Within PET-MAD-S 1.6 (machine-learned potential), Ba3Si2Ge2 (Immm, orthorhombic) (remark: without LO-TO splitting) is found to have an ω_max(Γ) of 390 cm⁻¹.
Within r2SCAN, the (100) surface of Heusler Co2MnSi (Fm-3m) (ending in MnSi over 2 Co and, on the other side, ending in 2 Co over MnSi) is found to have a mean surface energy γ of 2.63 J/m2 and a mean surface stress (f_xx + f_yy)/2 (tension positive) of 3.1 N/m.
Within vdW-DF3-opt2, FeSb2O4 (P42/mbc) (remark: without LO-TO splitting) is found to have an ω_max(Γ) of 629 cm⁻¹. Experiment gives it a highest zone-centre phonon of 709 cm⁻¹ (polarised Raman).
Within HSE06, MgGeZnSe3 (P3m1, trigonal) is found to have a formation energy of -0.68 eV per atom.
CoNi7Cu4 (P-3m1, trigonal) was studied in r2SCAN, where its relative change in magnetic moment per unit volumetric strain, (dM/M)/(dV/V) equals 1.22 and its inverse volume compressibility equals 198 GPa.
Within r2SCAN+U, CaCdMnF6 (P42nm, tetragonal) is found to have a conduction-band effective mass of 0.56 m_0.
Within r2SCAN, AgInSiS4 (I-4) (remark: signs depend on the cell's orientation) is found to have an electronic contribution to the Pockels coefficient r41 of 2.00 pm/V, an electronic contribution to the Pockels coefficient r63 of 1.98 pm/V, an electronic contribution to the Pockels coefficient r13 of -3.30 pm/V and an electronic contribution to the Pockels coefficient r51 of -3.33 pm/V.
Ca5Ga2Sb6 (Pbam, orthorhombic) was studied in r2SCAN+rVV10, at 300 K with vibrations, where its vibrationally corrected r²SCAN volume at 300 K equals 29.14 A^3/atom.
Within r2SCAN+rVV10, Hg3Se2Br2 (C2/m, monoclinic) is found to have a B_0 of 26 GPa.
Y6AuZn2 (Immm, orthorhombic) was studied in r2SCAN, where its formation energy equals -0.35 eV per atom.
Within r2SCAN, La substituting for Ca in BaCaZnSe3 (Cmcm) (1 in 6) is found to have a substitution energy of 0.49 eV.
Within r2SCAN, V2Mo2C3 (C2/m, monoclinic) is found to have a real relative permittivity (n² − k²) at 633 nm of 0.82 and an absorptive part ε_2 of the complex permittivity for 633 nm light of 22.
Within BEEF-vdW, Sr6AlFeO2 (Fm-3m) (-0.5% uniaxial strain along [111]) (remark: doubtful) is found to have an E_strain of 0.161 meV atom⁻¹ and a uniaxial tensile stress (negative in compression) of -0.341 GPa.
ZrTi2Ge (P42/n, tetragonal) was studied in r2SCAN, where its B_0 equals 119 GPa.
Within HSE06, BaSc2Bi2O (P4/mmm) is found to have a calculated energy gap including spin-orbit interaction of 0.00 eV.
Fr2PdH6 (Fm-3m, cubic) (under an applied pressure of 3 GPa) was studied in PBEsol (remark: without LO-TO splitting), where its ω_max(Γ) equals 1973 cm⁻¹.